Simulation summary

CdB$_2$GeO$_6$ (R$\bar{3}$) | HSE06 (remark: without LO-TO splitting) | highest Γ-point phonon frequency: 1265 cm⁻¹
ordered Hf$_{0.5}$Ti$_{0.5}$O$_2$ (I$\bar{4}$m2) | r²SCAN | cohesive energy with SOC: 7.19 eV per atom
CoFe$_3$V$_2$(PO$_4$)$_6$ (P1) | r2SCAN+U | m$_e$* (DOS): 14 m_0 | effective density of states in the conduction band at 300 K: 1.4e+21 cm⁻³ | E(next same-spin CB) − E(lowest CB): 0.11 eV | absolute energy difference between the majority- and minority-spin conduction band edges: 0.59 eV | effective mass of holes: 38 m_0 | valence-band density-of-states effective mass: 13 m_0
YCoP (P63/mmc) | r²SCAN | resistivity × MFP, worst axis: 58.5 ×10⁻¹⁶ Ω m² | charge-current spin polarization P$_j$: 15 %
NaMg$_3$(HAsO$_4$)$_2$(AsO$_4$) (C2/c) | r²SCAN | bulk modulus divided by modulus of rigidity: 1.96 | longitudinal speed of sound: 6.67 km/s | transverse speed of sound: 3.68 km/s | average speed of sound: 4.10 km/s | Debye characteristic temperature: 549 K | minimum phonon thermal conductivity: 1.6 W m-1 K-1
ordered Mg$_{0.8}$Cd$_{0.2}$S (I$\bar{4}$m2) | r²SCAN | occupation n_4d per Cd atom: 10 | centroid of the occupied Cd 4d PDOS (E$_{VBM}$ = 0): -7.06 eV | occupation n_3p per S atom: 5.4 | centroid of the occupied S 3p PDOS (E$_{VBM}$ = 0): -1.55 eV
amorphous B0.9La0.1O1.5 on GaN | r²SCAN (remark: a learned potential made the glass) | ρ (insulator): 2.35 g/cm³ | insulator ε$_∞$: 2.28
FeB-type TiSi, +1% equibiaxial strain in (001) | BEEF-vdW | average DOS within approximately ±0.2 eV of the Fermi level: 0.316 states/eV per atom | E$_{strained}$ − E$_{unstrained}$: 2.609 meV/atom | mean biaxial stress (tension positive): 3.069 GPa
AgCdBr$_3$ (R$\bar{3}$) | a hybrid's calculation of manganese's light (HSE06 ΔSCF on r2SCAN+U's structure, scaled to measurement) | Mn²⁺ photoluminescence (PL) energy: 1.98 eV
kesterite Ag$_2$ZnSiS$_4$ | r²SCAN | ρ: 4.37 g/cm³ | energy above the convex hull of competing phases: -16 meV/atom | cohesive energy: 3.58 eV per atom [measured: Ag2ZnSiS4 (monoclinic, Pc): density = 4.366 g/cm³ (calculated from X-ray cell)]
non-crystalline In$_{12}$Ge$_7$Te$_{81}$ (at.%) | r2SCAN with HSE06's shift (remark: a learned potential made the glass) | n at 1550 nm: 4.470
NaLiTl$_2$F$_8$ (P2/m) | r²SCAN | energy separation ΔE to the next valence band: 0.01 eV